AlV2O4 [I41md] by r2SCAN+U → volume 10 Å³/atom [expt.: AlV2O4 (Fd-3m): volume 9.82 Å³/atom (diffraction)]
Ca2AgBi [Fm-3m] by r2SCAN+rVV10 → volume 27 Å³/atom
TaWMoN3 [R3] by MACE-MPA-0 (machine-learned potential) → volume 10 Å³/atom
CsK3Cl4 [Cmmm] by DFT (r2SCAN) → volume 34 Å³/atom
germanium(IV) nitride (Ge3N4) [Pbcn] by DFT (r2SCAN) → volume 13 Å³/atom
Y6Cu6InGe2 [C2/m], at 10 GPa by PET-OMat-S (machine-learned potential) → volume 18 Å³/atom
Ti2NbSi2 [P4/mbm] by r2SCAN+SOC → volume 15 Å³/atom
PtAg3 [Pm-3m] by MACE-MPA-0 (machine-learned potential) → volume 17 Å³/atom
Rb2ZnSn [Cmcm] by DFT (r2SCAN) → volume 40 Å³/atom
Pb2HgSSe2 [Cmc21] by SevenNet-l3i5 (machine-learned potential) → volume 29 Å³/atom
ZnAsP [Cm] by DFT-PBEsol → volume 17 Å³/atom
SrFe4Sb12 [Im-3] by DFT (r2SCAN) → volume 23 Å³/atom
BAl3P3As [P3m1] by DFT-PBEsol → volume 19 Å³/atom
Hf3Ti2In4 [C2/m] by DFT (r2SCAN) → volume 21 Å³/atom
SrMg2InSn2 [P-3m1] by DFT (r2SCAN) → volume 27 Å³/atom
sphalerite-type cadmium selenide, ε_[111] = +3%, uniaxial by Stillinger-Weber (force field) → volume 28 Å³/atom [expt.: unstrained CdSe (P63mc): volume 28.05 Å³/atom (diffraction)]